Simulation summary

With r2SCAN with HSE06 band edges, we obtain for a Bi/AlGaAs2(110) stack (remark: this method failed a lab check: a barrier's change between two contacts on one III–V crystal; this method failed a lab check: a barrier's change between two nitrides or other such compounds on Si or Ge) an n-type barrier height of 0.99 eV and a p-type barrier height of 0.75 eV.

Calculations on Fe6CoSi (space group #123) with r²SCAN yield a magnetic moment per atom of 2.04 μ_B/atom.

With r²SCAN, we obtain for Sc2O2Te (space group #194) an abs(C_Q) for O of 1.47 MHz, a highest pure quadrupole resonance frequency of oxygen of 0.442 MHz, a V_zz at the Te nucleus of 11.8 ×10²¹ V/m² and an EFG asymmetry parameter η at the Te site of 0.00.

In experiments on Os2Si3 (Pbcn), the formation enthalpy is -49.5 kcal/mol (298 K). With r²SCAN, we obtain for osmium sesquisilicide (space group #116) a formation energy from the elements of -0.41 eV per atom.

In the lab, IrGa (Pm-3m) shows a formation enthalpy of -86.6 kJ/mol (298 K, direct synthesis calorimetry). With r²SCAN, we obtain for CsCl-type IrGa (space group Pm-3m) (no spin) a formation energy from the elements of -0.43 eV per atom.

With PBEsol+DMFT, we obtain for Nb6ZnBi2 (space group #189) (same cell size and shape as Zr6ZnBi2) a largest screened d-shell local moment in the paramagnetic phase of 0.164 μ_B, a max. d-shell μ_inst of 1.823 μ_B and a mass enhancement m*/m of 1.161.

With r2SCAN+rVV10, we obtain for Rb2NpPu2Se6 (space group #12) a d_NN(Np–Se) of 2.84 Å, a d_NN(Pu–Se) of 2.92 Å and a d_NN(Rb–Se) of 3.45 Å.

Calculations on Tl6MnNbS8 (space group #215) with r2SCAN+rVV10 yield a N_v at 300 K of 9.5e+18 cm^-3, an energy offset ΔE to the next same-spin valence band of 0.00 eV and an energy offset to the valence-band maximum of the other spin channel of 1.52 eV.

With r2SCAN+rVV10, we obtain for hafnium trisulfide (space group #11) (-4.5% uniaxial deformation along [010]) an energy difference ΔE with respect to the unstrained lattice of 23.12 meV/atom and a uniaxial stress (+ tensile, − compressive) of -8.238 GPa.

Calculations on KNaSr2Cl6 (space group #146) (+1.5% uniaxial deformation along [11-20]) with HSE06 yield a calculated band gap E_g of 6.63 eV.

Calculations on cesium nickel fluoride (space group #166) (T/K = 300) with r2SCAN+U yield a frequency at which the normalised accumulated lattice thermal conductivity reaches 50% of 40 cm^-1 and a frequency at which the normalised accumulated lattice thermal conductivity reaches 90% of 155 cm^-1.

Calculations on p-type carriers in SrTi2O5 (space group #5) with HSE06+SOC yield a Seebeck coefficient at 900 K and a carrier concentration of 1e+18 cm⁻³ of 750 uV/K, a Seebeck coefficient at 900 K and a carrier concentration of 1e+19 cm⁻³ of 551 uV/K, a Seebeck coefficient at 900 K and a carrier concentration of 1e+20 cm⁻³ of 352 uV/K and a Seebeck coefficient at 900 K and a carrier concentration of 1e+21 cm⁻³ of 146 uV/K.

With r2SCAN+rVV10 and PBEsol+U, we obtain for Cu2MnSiTe4 (space group #121) a frequency of the highest polar LO mode of 355 cm^-1.

With r²SCAN, we obtain for Pr6MoO12 (space group #148) a bulk modulus K of 136 GPa.

Calculations on Tl4Ta2S11 (space group P-1) (on the r2SCAN+rVV10 structure) with r2SCANh yield a calculated smallest direct band-gap energy E_g,dir of 2.20 eV.

Calculations on the (110) surface of Na2ZnS2 (space group Ibam) (ending in Na over S, from the bulk band edges) with HSE06 yield an E_vac − E_VBM of 4.38 eV.

With r2SCAN+U+rVV10 and HSE06, we obtain for Rb3Mn2Br7 (space group #139) a frequency of the strongest IR mode of 176 cm^-1, an infrared intensity I_IR of the strongest IR-active phonon of 566 km/mol, an IR intensity summed over all modes of 1386 km/mol and a frequency of the highest polar LO mode of 214 cm^-1.

Calculations on KTlCu2Br4 (space group #23) with r2SCAN+rVV10 shifted to the HSE06 gap yield a n (E ∥ a, λ = 589 nm) of 2.07, a refractive index n_b at 589 nm of 2.09 and a c-axis refractive index at 589 nm of 2.08.

Calculations on CsSbH2Cl8 (space group #2) with r2SCAN+rVV10 yield a d_NN(H–Cl) of 1.30 Å, a d_NN(Sb–Cl) of 2.38 Å and a d_NN(Cs–Cl) of 3.58 Å.

With r²SCAN, we obtain for Pt in place of Sc at the interface of Sc3Si5(11-20) on Si(001) (0.56×10¹⁴ per cm²) (remark: another sort of site lies lower; an idealized interface; this method failed its lab check) an energy of segregation to the interface from within Sc3Si5 of -0.92 eV and a ΔΦ_Bn (doped − undoped) of 0.03 eV.

Calculations on Ru2RhNiAl4 (space group #99) with HSE06 yield a bulk modulus K of 206 GPa.

Calculations on sodium hexafluoroplumbate (space group #162) with r²SCAN yield a calculated band gap E_g of 4.17 eV.

With r²SCAN, we obtain for Ca2PtSn3 (space group #8) an average Bader charge of Ca of 1.38 e, an average Bader charge of Pt of -1.57 e and an average Bader charge of Sn of -0.39 e.

With r2SCAN+U, we obtain for Cs2NpO4 (space group I4/mmm) an average Bader charge of Cs of 0.85 e, an average Bader charge of Np of 2.81 e and an average Bader charge of O of -1.13 e.